Q: What does r2SCAN+rVV10 give for NbS2I2 (P-1, triclinic)?
A: The in-plane m_e* is 0.88 m0, the electron effective mass m_n* (density of states) is 2.1 m0, the N_c at room temperature is 7.5e+19 cm⁻³, the energy separation between the two lowest conduction bands is 0.46 eV, the effective mass of a hole (m*_h) is 2.2 m0 and the effective hole mass in the layer plane is 2.6 m0.

Task: estimate the r2SCAN+rVV10 result for Sc2PuCl6 (C2/m, monoclinic).
Answer: net magnetic moment μ 0.00 μB/atom

Q: What does DFT-r2SCAN give for ZnBeSe2 (Pna21)?
A: The rms displacement of Zn along the a axis at 298 K is 0.102 angstrom, the rms displacement u_rms of Zn along [010] at T = 298 K is 0.100 angstrom, the root-mean-square displacement of zinc along the c axis at 298 K is 0.100 angstrom, the rms displacement of Be along the a axis at 298 K is 0.098 angstrom, the rms displacement u_rms of Be along [010] at T = 298 K is 0.098 angstrom and the root-mean-square displacement of beryllium along the c axis at 298 K is 0.097 angstrom.

Task: estimate the rVV10 result for Ga3AlP3N (Pmm2) (remark: doubtful: it includes the strain energy of another functional's geometry).
Answer: formation energy -0.44 eV per atom

Task: estimate the DFT-r2SCAN result for Ag3AuF8 (C222, orthorhombic).
Answer: ⟨V_Bader⟩(Ag) 18.1 Å3, ⟨V_Bader⟩(Au) 16.2 Å3 and ⟨V_Bader⟩(F) 15.2 Å3

Q: What does r2SCAN shifted to the HSE06 gap give for Li3LaSm2Se6 (C2/m)?
A: The RI (λ = 589 nm, ⊥ ab plane) is 2.58, the n (E ∥ a, λ = 589 nm) is 2.71 and the n (E ∥ b, λ = 589 nm) is 2.71.

Task: estimate the DFT-r2SCAN result for SrAg2Ge2 (I4/mmm).
Answer: optical reflectivity R at 450 nm 43 %, optical reflectivity R at 550 nm 38 %, optical reflectivity R at 633 nm 33 % and optical reflectivity R at 650 nm 34 %

Q: What does r2SCAN with HSE06 band edges give for F on O's site in PtIn6Ge2O9 (Fm-3m) (site 4b at 0.5 0.5 0.5, in the growth that favours it most)?
A: The defect formation energy with E_F halfway between the VBM and CBM is -0.71 eV.

Q: What does PET-OMat-S (machine-learned potential) give for BaLaI5 (C2/c, monoclinic)?
A: The formation energy is -1.76 eV per atom.

Q: What does HISS give for NaIrTe2 (P-3m1, trigonal)?
A: The lowest q = 0 optical phonon frequency ν_opt (minus sign if imaginary) is 108.7 1/cm.

Q: What does DFT-HSE06 give for a substitutional Pm impurity at the Ag site in AgGaTe2 (I-42d, tetragonal) (remark: further charges may be stable; 4f levels left out)?
A: The E(2+/0) - E_VBM is 0.79 eV and the E_CBM - E(2+/0) is 0.49 eV.

Q: What does DFT-r2SCAN give for CuGaSn (F-43m, cubic)?
A: The c44 is 26.03 GPa, the Poisson's ratio (Hill) is 0.354, the longitudinal wave velocity of the polycrystalline aggregate is 3.897 km/s, the polycrystalline transverse sound velocity is 1.851 km/s and the Debye temperature derived from elastic moduli is 232.5 K.

Task: estimate the DFT-r2SCAN result for AgTeO4 (C2/c, monoclinic).
Answer: formation energy -0.64 eV per atom

Task: estimate the DFT-r2SCAN result for Mg6Sn3Bi (Cmc21, orthorhombic).
Answer: average Bader charge of Mg 1.47 e, average Bader charge of Sn -2.30 e and average Bader charge of Bi -1.92 e

Task: estimate the DFT-r2SCAN result for Ca2Pt2Si3 (Cmcm).
Answer: L* value 71, CIELAB a* -1, CIELAB b* -1 and C* 1

Q: What does r2SCAN+rVV10 with HSE06 band edges give for a substitutional Ni impurity at the Li site in LiAlTe2 (I-42d, tetragonal) (growth conditions giving the lowest defect formation energy) (remark: further charges may be stable)?
A: The defect formation energy with E_F halfway between the VBM and CBM is 0.89 eV.

Q: What does DFT-r2SCAN give for Y2MgAu4In (P4/mmm)?
A: The In 5p electron count per atom (filled states) is 2.5 and the In 5p-band center vs. E_F (occupied states) is -3.05 eV.

Task: estimate the DFT-HSE06 result for CuTi2Te4 (C2/m, monoclinic).
Answer: lowest q = 0 optical phonon frequency ν_opt (minus sign if imaginary) 63.30 1/cm

Task: estimate the DFT-r2SCAN result for SnGe7Si4 (P1) (+0.8% biaxial strain in the (001) plane).
Answer: lowest q = 0 optical phonon frequency ν_opt (minus sign if imaginary) 68.05 1/cm

Task: estimate the DFT-r2SCAN result for SrMg3SnN4 (I41/a, tetragonal).
Answer: calculated minimum direct band gap 1.96 eV and calculated band gap including spin-orbit coupling 1.97 eV

Q: What does a hybrid's calculation of manganese's light (HSE06 ΔSCF on r2SCAN+U's structure, scaled to measurement) give for Mg3HgB6O13 (Cm) (ion: Mn2+)?
A: The E_em(Mn²⁺) is 2.33 eV.

Task: estimate the DFT-r2SCAN result for TiV4W3 (P4/mmm, tetragonal).
Answer: ħω_p (intraband, unscreened) 6.37 eV, lowest bulk plasmon energy 11.51 eV, opaque-surface solar absorptance α_sol 37 %, visible transmittance T_vis at a film thickness of 10 nm 20 %, spectral width of the indefinite-permittivity range 0.00 eV and average interband contribution to Im(ε) in the 800–2500 nm range 37

Task: estimate the DFT-r2SCAN result for Ba2ScF8 (C2/m, monoclinic).
Answer: d_NN(F–F) 1.90 angstrom, shortest Sc–F bond length 1.99 angstrom and shortest Ba–F bond length 2.64 angstrom

Task: estimate the DFT-r2SCAN result for Tl4Sb2O5 (Cm).
Answer: calculated band gap 2.07 eV